Crystal; Symmetry; Theory; Debye temperature from elastic constants [K]; experiment
YAlN2; P3m1; GGA-PBEsol; 441.1; -
NiAs-type scandium monotelluride; P6_3/mmc; GGA-PBEsol; 283.5; -
trigonal NbMoCN; P3m1; GGA-PBEsol; 749.9; -
tetragonal TaRhCo2; P4/mmm; GGA-PBEsol; 485.5; -
chalcopyrite cadmium germanium phosphide; -; GGA-PBEsol; 334.0; Debye temperature 340 K
otavite (cadmium carbonate); -; GGA-PBEsol; 393.2; -
γ-titanium aluminide; -; GGA-PBEsol; 559.1; -
tetragonal Hf2CN; P4/mmm; DFT-LDA; 571.3; -